First-principles data

YAlO3(100)/GdAlO3(100) | r2SCAN+rVV10 with HSE06 band edges (remark: 4f levels left out) | valence-band offset (YAlO3 minus GdAlO3) -0.26 eV | conduction-band offset (YAlO3 minus GdAlO3) 0.26 eV
δ′-LiAl3, spin-orbit: if heavy | r2SCAN with the coupling to phonons | Sommerfeld constant from r2SCAN with any spin-orbit coupling correction included 3.87 mJ/(mol K²)
TiCoAl2 (Cmcm) | r²SCAN | real part of the dielectric function at 633 nm 0.84 | optical dielectric constant (imaginary part, 633 nm) 19
CdSiAsP (I212121), electrons | HSE06 + spin-orbit coupling | S at carrier concentration 1e+18 cm⁻³ and T = 900 K -583 μV/K | S at carrier concentration 1e+19 cm⁻³ and T = 900 K -388 μV/K | S at carrier concentration 1e+20 cm⁻³ and T = 900 K -215 μV/K | S at carrier concentration 1e+21 cm⁻³ and T = 900 K -103 μV/K
Cs2Sb2Al2O7 (P-3m1), (10-11) facet, 8.7 Å thin film | HISS | conduction band minimum below the vacuum level 2.01 eV
Cu3GaS4 (P-43m) | r2SCAN, from the optical spectrum | ħω_p (Drude) 3.64 eV
La2Rh4Zn3 (Cmce) | r²SCAN | Im ε_inter at ħω = 0.5 eV 55 | Im ε_inter at ħω = 0.75 eV 53 | Im ε_inter at ħω = 1 eV 42 | Im ε_inter at ħω = 1.25 eV 40 | Im ε_inter at ħω = 1.5 eV 29 | Im ε_inter at ħω = 2 eV 23
cubic In2O3, nearest-neighbor Mg(In)–N(O) pair | HSE06 (remark: the host may rearrange around Mg_In–N_O(+4)) | (2+/4+) defect level above the top of the valence band 1.01 eV | (2+/4+) defect level below the bottom of the conduction band 1.60 eV
TmNi2P2 (I4/mmm) | r²SCAN | modulus of elasticity in shear 91.8 GPa | modulus of elasticity in tension 232 GPa | lateral contraction ratio ν 0.26 | ρ_calc 8.53 g/cm3 | bulk modulus (K) 164 GPa | universal anisotropic index 0.33
φ-AgIn2 (I4/mcm) | PBEsol | volume 21.8 Å³/atom; vs measured: volume 22.17 Å³/atom (diffraction)
Sc3Mg2Zr (P4/mmm) | r2SCAN, with independent particles | thin-film extinction coefficient (k) at λ = 193 nm 2.12 | refractive index n of the film at 193 nm 0.91 | thickness giving an optical density (OD) of 3 at a wavelength of 193 nm 54 nm
HfZn2Al (P4/mmm) | r²SCAN | dip position in the reflection spectrum 690 nm | R at the reflectance dip 45 %